Simulation summary

| formula | symmetry | system | method | remark | result | observed |
|---|---|---|---|---|---|---|
| YSc2P3 | Immm | - | r²SCAN | - | atomic volume 20.2 Å³/atom | - |
| Al(OH)2Br·2H2O | C2/c | - | r²SCAN+rVV10 | - | average phonon frequency of the Al atoms 430 cm⁻¹; average phonon frequency of the O atoms 469 cm⁻¹; average phonon frequency of the H atoms 1633 cm⁻¹; average phonon frequency of the Br atoms 78 cm⁻¹ | - |
| Ag2MnInSe4 | I-4 | at 300 K | r²SCAN+rVV10 | - | 50% thermal conductivity accumulation frequency at 100 nm grain size 25 cm⁻¹; 90% thermal conductivity accumulation frequency at 100 nm grain size 83 cm⁻¹ | - |
| tausonite (SrTiO3) | - | ruthenium substitutional on strontium, in the growth that favours it most | r²SCAN with HSE06 band edges | further charges may be stable; The perfect crystal gains by a distortion that a defect or a carrier set off in the larger supercell, so it is probably unstable at 0 K, and these numbers are for the undistorted form | formation energy at the VBM for charge state -2 8.82 eV | - |
| C6H14Cl2N2O2Zn | P-1 | - | r²SCAN+rVV10 shifted to the HSE06 gap | - | RI (long-wavelength limit) 1.62; ε∞ 2.62; refractive index at 589 nm 1.64; optical birefringence (λ → ∞) 0.117; Δn at 589 nm 0.125; Abbe number 46 | - |
| stannite-type Cu2ZnGeSe4 | - | +2% biaxial strain in the (100) plane | HSE | - | atomic volume 22.5 Å³/atom | unstrained Cu2ZnGeSe4 (I-42m): volume = 21.73 Å³/atom (diffraction) |
| GaAmTeO6 | P-31c | - | r²SCAN | - | on-site magnetic moment m_Am 5.50 μ_B | - |
| CuZn2GaS4 | I-42m | temperature: 300 | HSE | - | HSE06 κph(300 K) along the crystallographic c axis from the Peierls–Boltzmann equation 15.42 W/mK | - |
| Sc2CoGaC | P4/mmm | - | r²SCAN | - | magnitude of CQ(Co) 114 MHz; maximum cobalt nuclear quadrupole resonance (NQR) frequency 24.4 MHz; principal component of the electric field gradient at the gallium site -3.74 ×10²¹ V/m²; Ga quadrupolar asymmetry parameter ηQ 0.74; magnitude of CQ(Ga) 15.5 MHz; maximum gallium nuclear quadrupole resonance (NQR) frequency 8.40 MHz | - |
| Rb2AgAsS4 | P-1 | - | r²SCAN+rVV10 shifted to the HSE06 gap | - | theoretical absorption onset relative to the band gap 0.16 eV; threshold energy for direct absorption of 10 per micrometer 3.23 eV; optical absorption coefficient for vertical transitions at a wavelength of 589 nm 0.00 per μm; photovoltaic efficiency limit of a 0.5 μm film from direct optical transitions 6.3 % | - |
| BeGePAs | I212121 | - | r²SCAN+D3(BJ) | doubtful: it includes the strain energy of another functional's geometry | E_form -0.28 eV atom⁻¹ | - |
| Nb3V8Sb | P3m1 | - | r²SCAN | - | Re εr at 633 nm wavelength -0.62; imaginary part of the dielectric function at 633 nm 33 | - |
| EuAl2Br8 | P2/c | - | r²SCAN+rVV10 shifted to the HSE06 gap | - | n (λ = 589 nm, E at 3° to a) 1.74; refractive index at 589 nm approximately along c* 1.75; index of refraction along b at a wavelength of 589 nm 1.76 | - |
| CsSrBrCl2 | P4/mmm | - | r²SCAN+rVV10 shifted to the HSE06 gap | - | threshold energy for direct absorption of 1 per micrometer 6.21 eV; theoretical absorption onset relative to the band gap 0.23 eV; threshold energy for direct absorption of 10 per micrometer 6.97 eV; optical absorption coefficient for vertical transitions at a wavelength of 589 nm 0.00 per μm; photovoltaic efficiency limit of a 0.5 μm film from direct optical transitions 0.0 % | - |
| CuInTeS | I212121 | - | GW (G₀W₀@HSE06) | - | QP renormalization factor Z_VBM 0.76; quasiparticle renormalization factor Z at the CBM 0.79 | - |
| Ag2ZnZr2F14 | C2/m | - | r²SCAN shifted to the HSE06 gap | - | refractive index at 589 nm at 31° to the c axis 1.51; index of refraction along b at a wavelength of 589 nm 1.74; n (λ = 589 nm, E at 30° to a) 2.10 | - |
| BaSr2CaO4 | Cmmm | -2.4% biaxial strain in the (001) plane | r²SCAN | - | atomic volume 16.7 Å³/atom | - |
| alpha-Gd | - | - | r²SCAN | - | Re εr at 633 nm wavelength -3.8; imaginary part of the dielectric function at 633 nm 18 | - |
| LaAuCd | P-62m | - | r²SCAN | metallic, and in good metals electrons carry most of the heat | Pugh's ratio B/G 3.22; speed of sound (longitudinal) 3.25 km s⁻¹; shear wave velocity 1.52 km s⁻¹; average acoustic velocity 1.71 km s⁻¹; ΘD 174 K; κL,min 0.41 W/mK | - |
| chalcopyrite ZnSiSb2 | - | iron substitutional on zinc | r²SCAN+rVV10 with HSE06 band edges | - | zero-phonon line for electron capture in charge state 0 0.71 eV; reorganization energy for electron capture by the q = 0 defect 0.09 eV; luminescence band maximum for radiative capture of an electron by the defect with charge 0 0.62 eV; full width at half maximum of the emission band at 300 K for electron capture at charge 0 0.16 eV | - |
| C18H12CuN6S4 | P-1 | - | r²SCAN+rVV10 | - | H 1s orbital occupancy per atom 0.6; occupied H 1s band center relative to the valence band maximum -7.40 eV; S 3p orbital occupancy per atom 4.3; occupied S 3p band center relative to the valence band maximum -3.15 eV | - |
| LuMoO4 | C2/c | - | r²SCAN+U | - | Pugh's ratio B/G 2.20; speed of sound (longitudinal) 5.97 km s⁻¹; shear wave velocity 3.18 km s⁻¹; average acoustic velocity 3.55 km s⁻¹; ΘD 465 K; κL,min 1.3 W/mK | - |
| In2AlN3 | I-4m2 | (100) surface, 6.7 Å film | HSE12 | - | surface EA 4.04 eV | - |
| AgSiF5 | C2/c | at 300 K | r²SCAN | - | frequency ω at which the normalized cumulative κL reaches 50% 246 cm⁻¹; frequency ω at which the normalized cumulative κL reaches 90% 542 cm⁻¹ | - |